Calculated properties

With r²SCAN, we obtain for Tm₄Na₅Si₄O₁₆F (space group I-4, tetragonal) a mean atoms-in-molecules (AIM) basin volume for Na of 8.3 Å^3, a mean atoms-in-molecules (AIM) basin volume for Tm of 11.8 Å^3, a mean atoms-in-molecules (AIM) basin volume for Si of 2.7 Å^3, a mean atoms-in-molecules (AIM) basin volume for O of 14.9 Å^3 and a mean atoms-in-molecules (AIM) basin volume for F of 11.2 Å^3. With r²SCAN, we obtain for Hf4MoPd3 (space group P4/mmm) a density of states at the Fermi energy of 0.84 per eV per atom. Calculations on Zn₂Ni₉Mn (space group P4/mmm, tetragonal) with r²SCAN yield an average net Bader charge per Mn atom of 0.69 e, an average net Bader charge per Ni atom of -0.15 e and an average net Bader charge per Zn atom of 0.31 e. With r2SCAN + SOC, we obtain for electron carriers in wurtzite-stannite ZnAg₂GeS₄ a Seebeck coefficient at 600 K and a carrier concentration of 1e+18 cm⁻³ of -378 μV/K, a Seebeck coefficient at 600 K and a carrier concentration of 1e+19 cm⁻³ of -192 μV/K and a Seebeck coefficient at 600 K and a carrier concentration of 1e+20 cm⁻³ of -65 μV/K. With r²SCAN, we obtain for ThSrNa₂O₄ (space group P2/m, monoclinic) an electron effective mass m* of 0.50 mₑ. Calculations on SnAg₃Te₃ (space group R-3, rhombohedral) with r²SCAN yield a computed bandgap of 0.00 eV. Calculations on MgYAg (space group P-62m) with PET-OMat-S (machine-learned potential) yield a V/N of 23.7 Å3/atom. Experiment gives it a volume of 23.37 Å³/atom (diffraction). With r2SCAN with hybrid band edges, we obtain for amorphous Zn0.6Ho0.4O1.2 on GaN (remark: a learned potential made the glass; 4f levels left out) a hole barrier height of 0.84 eV. With r2SCAN+U, we obtain for Li3Mn2Cl8 (space group C2/m) a formation energy per atom of -1.68 eV/atom. With r²SCAN, we obtain for Zn₅AuCu (space group Imma, orthorhombic) a NN Zn–Zn separation of 2.52 Å, a closest Cu–Zn contact distance of 2.55 Å and a closest Au–Zn contact distance of 2.58 Å. Calculations on RhCo₂KCl₈ (space group R-3, rhombohedral) with r2SCAN+U+rVV10 yield a V/N of 23.4 Å3/atom. With HSE06 + SOC, we obtain for p-type carriers in lanthanum yttrium oxide (LaYO₃) (space group P2₁/m, monoclinic) a peak relaxation-time-normalized power factor at room temperature of 21 ×10¹⁰ W/(m K² s), a peak relaxation-time-normalized power factor at 600 K of 33 ×10¹⁰ W/(m K² s) and a peak relaxation-time-normalized power factor at 900 K of 38 ×10¹⁰ W/(m K² s). Calculations on Yb2CuPo2O6(SO4)2 (space group P-1) with r2SCAN+U yield a largest local spin moment inside an integration sphere of 0.94 Bohr magnetons. Calculations on Sc₂YN (space group R-3m, rhombohedral) with GGA-PBEsol yield a bulk resistivity at room temperature of 134.5 uOhm cm. Calculations on Rb3Pm3ThSe8 (space group R-3m) with r2SCAN+rVV10 shifted to the HSE06 gap (remark: 4f levels left out) yield a computed absorption edge offset above E_g of 0.39 eV, a photon energy at which the direct absorption coefficient reaches 10 μm⁻¹ of 3.37 eV, a coefficient of direct absorption for 589 nm light of 0.00 per μm and a theoretical maximum power conversion efficiency of a 0.5 μm thick solar cell from direct absorption of 3.2 %. Calculations on C₁₁H₁₉NO (space group P2₁, monoclinic) with r2SCAN + SOC yield a r²SCAN bandgap including SOC of 4.51 eV. With r²SCAN, we obtain for Pd₄Ti₃As₄ (space group I-42m, tetragonal) an electron effective mass m* of 1.00 mₑ. Calculations on ZnBa₂Se₃ (space group Pnma, orthorhombic) with r2SCAN+rVV10 yield a u_rms(Se) along a at 298 K of 0.103 Å, a root-mean-square displacement of selenium atoms along b at 298 K of 0.101 Å and an rms thermal displacement of Se atoms parallel to c at 298 K of 0.101 Å. Calculations on AlCuMg (space group I4mm, tetragonal) with HSE12s yield a lowest zone-center optical phonon frequency (negative if imaginary) of 175.1 cm^-1. Calculations on Cr₄FeAgSe₈ (space group F-43m, cubic) with r²SCAN yield a hole effective density of states (Nv) at room temperature of 2.6e+19 per cm³, an energy separation to the next valence band of the same spin of 0.00 eV and an absolute VBM↑–VBM↓ separation of 0.45 eV. Calculations on CsInThCl6 (space group P-31c) with r2SCAN+rVV10 shifted to the HSE06 gap yield a refractive index in the long-wavelength limit of 1.70, an ε_∞ of 2.91, a refractive index at 589 nm of 1.74, a Δn(λ → ∞) of 0.051, a Δn at 589 nm of 0.058 and an Abbe's number of 29. With r2SCAN with HSE06 band edges, we obtain for an oxygen vacancy defect (Vac_O) in N-wollastonite (YSiO₂N) (space group C2/c, monoclinic) (8f site at (0.14, 0.15, 0.2)) (remark: further charges may be stable; By its imaginary polar vibration the perfect crystal would distort at 0 K, and these numbers are for the undistorted form) a zero-phonon transition energy for electron capture by the q = +1 defect of 2.96 eV, a lattice reorganization energy λ (e⁻ capture, initial q = +1) of 1.51 eV, a ⟨ħω⟩ (e⁻ capture, initial q = +1) of 63 meV, a classical CC-diagram barrier to nonradiative electron trapping by a defect of charge +1 of 0.35 eV, a peak photon energy emitted if electron capture by the +1 charge state is radiative of 1.45 eV and a spectral width of the emission at room temperature (e⁻ capture, initial q = +1) of 0.79 eV. Calculations on GeCl2 (space group C2/c) with r2SCAN+rVV10 (remark: elastically unstable) yield a second-order elastic constant C46 of 0.5 GPa. Calculations on p-type carriers in BiTeSe₃ (space group P2₁/m, monoclinic) with HSE06 + SOC yield a peak relaxation-time-normalized power factor at room temperature of 0.19 ×10¹⁰ W/(m K² s) and a peak relaxation-time-normalized power factor at 600 K of 0.033 ×10¹⁰ W/(m K² s). Calculations on FeCu₂AsO₆ (space group P1, triclinic) (at a temperature of 600 K) with r2SCAN+U yield a κ_L of 3.3 W/m·K, an isotopically pure lattice thermal conductivity of 3.3 W/m·K, a lattice thermal conductivity at a grain size of 100 nm of 2.8 W/m·K, a lattice thermal diffusivity of 0.84 mm²/s, a heat capacity at constant volume (C_v) of 3.91 MJ/(m³ K) and a heat-capacity-weighted anharmonic linewidth-to-frequency ratio in percent of 5.3. Calculations on HgPd₂MgLa (space group F222, orthorhombic) with AM05 yield an electronic DOS in a window of about ±0.4 eV centered on the Fermi energy of 0.538 states/eV per atom. Calculations on UCr₂Na₃S₆ (space group C2/m, monoclinic) with r²SCAN yield an average net Bader charge per Na atom of 0.86 e, an average net Bader charge per Cr atom of 1.36 e, an average net Bader charge per U atom of 2.04 e and an average net Bader charge per S atom of -1.22 e. With r2SCAN+rVV10, we obtain for CdSrLi₂Cl₆ (space group C2/c, monoclinic) a number of electrons in occupied 4d states per Cd atom of 10, a band center ε_4d − E_VBM of occupied Cd states of -6.34 eV, a number of electrons in occupied 3p states per Cl atom of 5.8 and a band center ε_3p − E_VBM of occupied Cl states of -1.24 eV. With r²SCAN, we obtain for Au₅Fe (space group P-62m, hexagonal) a L* (CIELAB colour) of 81, a colour parameter a* of 4, a b* of 2 and a C*_ab of 5. With r2SCAN with HSE06 band edges, we obtain for Li vacancy in Li2HfO3 (space group C2/c) (site 4e at 0 0.92 0.25) (remark: further charges may be stable) a spectral width of the emission at room temperature (e⁻ capture, initial q = 0) of 0.77 eV. Calculations on Sn₄Pt₂Mn (space group R-3m, rhombohedral) with r²SCAN yield a second-order elastic constant C11 of 142 GPa, a second-order elastic constant C12 of 72.3 GPa, a second-order elastic constant C13 of 61.7 GPa, a second-order elastic constant C33 of 176 GPa, a second-order elastic constant C44 of 46.4 GPa and a second-order elastic constant C14 of 0.8 GPa. Calculations on Na2TlPuCl8 (space group P2/m) with r2SCAN+rVV10 yield an electron DOS mass m_de of 0.95 mₑ, an effective DOS N_c (T = 300 K) of 2.3e+19 per cm³, an energy difference from the first conduction band to the next with the same spin of 0.54 eV, a m_dh* of 22 mₑ, a hole effective density of states (Nv) at room temperature of 2.7e+21 per cm³ and an energy separation to the next valence band of the same spin of 0.11 eV.